{"formula": "2H-SiC", "sg": "P6₃mc", "xc": "PBEsol", "remark": "without LO-TO splitting", "highest zone-center phonon frequency [cm-1]": 828, "measured": "SiC (3C (zinc blende), F-43m): highest zone-centre phonon = 797.5 cm⁻¹ (292 K, FTIR reflectance)"}
{"formula": "SrUO4", "sg": "Cmmm", "case": "temperature: 300", "xc": "Boltzmann equation in r²SCAN", "mean lattice thermal conductivity at 300 K by the Boltzmann equation in r2SCAN [W/(m K)]": 7.17, "share of the lattice thermal conductivity that is tunnelling between modes at 300 K by the Boltzmann equation in r2SCAN [%]": 3}